First-principles data

DFT (r2SCAN) predicts that Cu2FeGeS4 (Pmn21) has a me* along c of 13 m₀, an electron effective mass along a of 13 m₀ and an effective electron mass in the b direction of 13 m₀.
r²SCAN+rVV10 predicts that calcium orthovanadate (Ca3V2O8) (C2/m) (-1.5% uniaxial deformation along [010]) has a theoretical min. direct gap of 4.003 eV. As measured, unstrained Ca3V2O8 (R3c) has a band gap of 3.55 eV (powder, UV-vis diffuse reflectance).
DFT (r2SCAN) gives the (111) surface plane of TaNiPd2 (I4/mmm) (non-spin-polarized) a work function Φ of 4.51 eV.
hybrid DFT (HSE06) gives rutile SnO2 (P42/mnm) a theoretical band gap of 2.90 eV. As measured, it has a band gap of 3.5 eV (rutile).
r²SCAN+rVV10 gives Mg5ZnCl12 (C2/m) an average Bader charge of Mg of 1.74 e, an average Bader charge of Zn of 1.23 e and an average Bader charge of Cl of -0.83 e.
SevenNet-0 (machine-learned potential) gives an isolated sheet of PbFI (uniaxially strained in-plane by +2%, normal to a shortest lattice vector, remaining dimensions unchanged) a strain-induced change in total energy of 1.373 meV per atom and a uniaxial stress as force per unit width (positive for tension) of 0.708 N/m.
DFT-LDA predicts that TlO3Cl (R3m) has a lowest ω_opt(Γ) (< 0 if imaginary) of 67.17 cm⁻¹, a mean electronic dielectric constant ε∞ of 3.734, a n_avg (long-wavelength limit, mean over directions) of 1.933 and a birefringence (ne − no) of -0.151.
DFT (r2SCAN) gives VCr2Ga (Ama2) (at a temperature of 300 K) a median mean free path (MFP) of heat-conducting phonons of 28 nm, a median group velocity of heat-carrying phonons of 2.8 km/s and a thermal-conductivity-weighted median phonon lifetime of 12 ps.
DFT (r2SCAN) gives Mg3PdPt2In3 (P-62m) an unscreened Drude plasma energy of 5.58 eV, a minimum unscreened ħω_p over polarizations of 5.08 eV, a position of the lowest plasmon resonance of 12.49 eV, a −Re(ε)/Im(ε) at a wavelength of 633 nm of 1.0, a solar-weighted absorptance of an optically thick sample of 27 % and a T_vis of a 10 nm film of 30 %.
DFT (r2SCAN) gives TiBi (P63/mmc) a largest sphere-integrated spin magnetisation of 0.63 Bohr magnetons and an energy of the lowest competing magnetic order relative to the lowest altermagnetic order of -5.7 meV per magnetic atom.
r²SCAN with HSE06 band edges gives Sc on Al's site in ScAl3N4 (Cm) (site 2a at 0.75 0 0.42, in the growth that favours it most) an E_form at the VBM (q = -1) of 5.60 eV and an E_form at the VBM (q = -2) of 11.22 eV.
DFT (r2SCAN) gives MnAl12 (Im-3) (at 300 K) a cubic-to-harmonic force ratio in percent at classical thermal displacements of 19, a percentage of the inverse lifetime of heat-carrying phonons due to four-phonon collisions of 7 and a percentage contribution of tunneling to thermal conductivity of 9.